Computed values

Ni2AuSn2Sb2 (R-3m), (10-11) surface, 3.7 Å film by PBEsol+DMFT => electronic specific-heat coefficient γ 12.866 mJ/(mol K²)
FeS (P63/mmc), on the lattice of VS by PBEsol+DMFT => electronic specific-heat coefficient γ 84.64 mJ/(mol K²); vs experimental value: FeS (P4/nmm): Sommerfeld coefficient = 3.8 mJ/(mol K²) (from 0.4 to 15 K, from the heat capacity, on crystals)
orthorhombic Cu<sub>2</sub>MgO<sub>4</sub> (copper magnesium oxide) (No. 74) by r2SCAN => distance to the convex hull 129 meV per atom, cohesive energy per atom 4.15 eV/atom, D(E<sub>F</sub>) 0.33 per eV per atom, Sommerfeld constant without mass enhancement 5.53 mJ/(mol K²), mass density 5.18 g/cc
cubic HfIrCoAl intermetallic (No. 216), (110) face, thickness t = 4.3 Å by PBEsol+DMFT => electronic specific-heat coefficient γ 7.804 mJ/(mol K²)
orthorhombic SrNiZnGe<sub>2</sub> (strontium nickel zinc germanide) (No. 22) by PBEsol+DMFT => electronic specific-heat coefficient γ 5.540 mJ/(mol K²)
tetragonal Cr<sub>4</sub>Ru intermetallic (No. 87) by PBEsol+DMFT => electronic specific-heat coefficient γ 18.810 mJ/(mol K²)
hexagonal PdGaO<sub>2</sub> (palladium gallium oxide) (No. 194) by PBEsol+DMFT => electronic specific-heat coefficient γ 1.544 mJ/(mol K²)
tetragonal Y<sub>2</sub>Ge<sub>2</sub>O<sub>7</sub> by a learned potential, harmonic, at constant volume, without any electrons' part, on a structure that the potential relaxed and DFT didn't => harmonic heat capacity at 298 K by a learned potential 201 J/(mol K)
monoclinic Mg<sub>5</sub>Al<sub>2</sub> intermetallic (No. 12) by r2SCAN => distance to the convex hull 39 meV per atom, cohesive energy per atom 2.22 eV/atom, D(E<sub>F</sub>) 0.36 per eV per atom, Sommerfeld constant without mass enhancement 5.88 mJ/(mol K²), mass density 2.04 g/cc
orthorhombic Pt<sub>2</sub>Ga intermetallic (No. 62) by r2SCAN => distance to the convex hull 0.0 meV per atom, cohesive energy per atom 5.31 eV/atom, D(E<sub>F</sub>) 0.37 per eV per atom, Sommerfeld constant without mass enhancement 2.58 mJ/(mol K²), mass density 17.09 g/cc, SOC-corrected formation energy -0.535 eV/atom
rhombohedral CrP<sub>2</sub>Se<sub>6</sub> (No. 146) by r2SCAN+rVV10 => vibrational entropy at 50 K 45.0 J/(mol K), vibrational entropy at 100 K 119.7 J/(mol K), vibrational entropy at 200 K 233.1 J/(mol K), vibrational entropy at 298 K 311.4 J/(mol K), vibrational entropy at 600 K 459.9 J/(mol K), vibrational entropy at 1000 K 573.3 J/(mol K)
eta-Zn<sub>2</sub>Mg by r2SCAN => specific heat (300 K) 0.478 J g⁻¹ K⁻¹, electronic part of the specific heat 0.3 J/(mol K)
tetragonal HfGeSe (No. 129) by r2SCAN => vibrational entropy at 50 K 8.1 J/(mol K), vibrational entropy at 100 K 32.1 J/(mol K), vibrational entropy at 200 K 73.2 J/(mol K), vibrational entropy at 298 K 100.8 J/(mol K), vibrational entropy at 600 K 151.8 J/(mol K), vibrational entropy at 1000 K 189.6 J/(mol K)
Al₄CoPt₂Ta (P4/mmm), at the lattice parameters of TaCoNi₂Al₄ by PBEsol+DMFT => electronic specific-heat coefficient γ 14.792 mJ/(mol K²)
monoclinic Sc<sub>2</sub>Mn<sub>2</sub>Ga<sub>2</sub>C (scandium manganese gallium carbide) (No. 12) by PBEsol+DMFT => electronic specific-heat coefficient γ 15.386 mJ/(mol K²)
WC-type NbN, +4.5% shear, axes [11-20] and [1-100] by PBEsol+DMFT => electronic specific-heat coefficient γ 0.304 mJ/(mol K²); vs experimental value: unstrained NbN (phase not stated): Sommerfeld coefficient = 2.6 mJ/(mol K²) (low-temperature specific heat)
tetragonal Hf<sub>5</sub>NbAu<sub>2</sub> intermetallic (No. 115) by PBEsol+DMFT => electronic specific-heat coefficient γ 16.800 mJ/(mol K²)
orthorhombic Sc<sub>3</sub>Nb intermetallic (No. 25) by r2SCAN => distance to the convex hull 122 meV per atom, cohesive energy per atom 4.51 eV/atom, D(E<sub>F</sub>) 0.91 per eV per atom, Sommerfeld constant without mass enhancement 8.60 mJ/(mol K²), mass density 4.23 g/cc
orthorhombic Cu<sub>4</sub>AuGe (copper gold germanide) (No. 74) by r2SCAN => distance to the convex hull 72 meV per atom, cohesive energy per atom 3.77 eV/atom, D(E<sub>F</sub>) 0.31 per eV per atom, Sommerfeld constant without mass enhancement 4.44 mJ/(mol K²), mass density 10.83 g/cc, SOC-corrected formation energy 0.039 eV/atom
MgMnSiO4 (Pnma) by r2SCAN+U => vibrational entropy at 50 K 3.5 J/(mol K), vibrational entropy at 100 K 21.0 J/(mol K), vibrational entropy at 200 K 67.2 J/(mol K), vibrational entropy at 298 K 109.9 J/(mol K), vibrational entropy at 600 K 208.6 J/(mol K), vibrational entropy at 1000 K 291.9 J/(mol K)
trigonal BaRh<sub>2</sub>O<sub>6</sub> (barium rhodium oxide) (No. 162) by PBEsol+DMFT => electronic specific-heat coefficient γ 9.045 mJ/(mol K²)
monoclinic La<sub>3</sub>RhPt intermetallic (No. 11) by r2SCAN => distance to the convex hull 39 meV per atom, cohesive energy per atom 5.43 eV/atom, D(E<sub>F</sub>) 0.76 per eV per atom, Sommerfeld constant without mass enhancement 9.00 mJ/(mol K²), mass density 8.06 g/cc, SOC-corrected formation energy -0.827 eV/atom
C12H22N2O2S2 (P-1) by r2SCAN+rVV10 => vibrational entropy at 50 K 48 J/(mol K), vibrational entropy at 100 K 124 J/(mol K), vibrational entropy at 200 K 260 J/(mol K), vibrational entropy at 298 K 372 J/(mol K), vibrational entropy at 600 K 688 J/(mol K), vibrational entropy at 1000 K 1024 J/(mol K)
Hf2Ru6C (Fm-3m) by PBEsol+DMFT => electronic specific-heat coefficient γ 17.703 mJ/(mol K²)
monoclinic Tl<sub>3</sub>Ce<sub>2</sub>MnSe<sub>6</sub> (thallium cerium manganese selenide) (No. 12) by r2SCAN+rVV10 => distance to the convex hull 25 meV per atom, cohesive energy per atom 4.20 eV/atom, D(E<sub>F</sub>) 0.93 per eV per atom, Sommerfeld constant without mass enhancement 26.3 mJ/(mol K²), mass density 6.92 g/cc, SOC-corrected formation energy -1.217 eV/atom
cubic NbIr<sub>4</sub>Al intermetallic (No. 216) by PBEsol+DMFT => electronic specific-heat coefficient γ 9.528 mJ/(mol K²)
tetragonal Na<sub>2</sub>ZnSnSe<sub>4</sub> (sodium zinc tin selenide) (No. 121) by a learned potential, harmonic, at constant volume, without any electrons' part, on a structure that the potential relaxed and DFT didn't => harmonic heat capacity at 298 K by a learned potential 192.0 J/(mol K)
orthorhombic Pt<sub>2</sub>Ag<sub>3</sub>Au<sub>3</sub> intermetallic (No. 71) by r2SCAN => distance to the convex hull 35 meV per atom, cohesive energy per atom 3.82 eV/atom, D(E<sub>F</sub>) 0.37 per eV per atom, Sommerfeld constant without mass enhancement 6.96 mJ/(mol K²), mass density 16.18 g/cc, SOC-corrected formation energy -0.028 eV/atom
tetragonal Ba<sub>2</sub>RhInN (barium rhodium indium nitride) (No. 123) by r2SCAN+rVV10 => distance to the convex hull 106 meV per atom, cohesive energy per atom 4.06 eV/atom, D(E<sub>F</sub>) 0.59 per eV per atom, Sommerfeld constant without mass enhancement 7.00 mJ/(mol K²), mass density 6.37 g/cc
Pt<sub>5</sub>In intermetallic, film, in (010) orientation,, parent-cubic {110} orientation, thickness of about 8 Å, with replacement of the outermost platinum by palladium by PBEsol+DMFT => electronic specific-heat coefficient γ 17.118 mJ/(mol K²)
orthorhombic CaAuZnAl<sub>2</sub> intermetallic (No. 44) by r2SCAN => distance to the convex hull 57 meV per atom, cohesive energy per atom 3.31 eV/atom, D(E<sub>F</sub>) 0.39 per eV per atom, Sommerfeld constant without mass enhancement 4.60 mJ/(mol K²), mass density 5.94 g/cc, SOC-corrected formation energy -0.493 eV/atom
monoclinic TlAg<sub>2</sub>ZrBr<sub>8</sub> (thallium silver zirconium bromide) (No. 10) by r2SCAN+rVV10 => distance to the convex hull 55 meV per atom, cohesive energy per atom 3.15 eV/atom, D(E<sub>F</sub>) 0.14 per eV per atom, Sommerfeld constant without mass enhancement 4.1 mJ/(mol K²), mass density 5.29 g/cc, SOC-corrected formation energy -0.928 eV/atom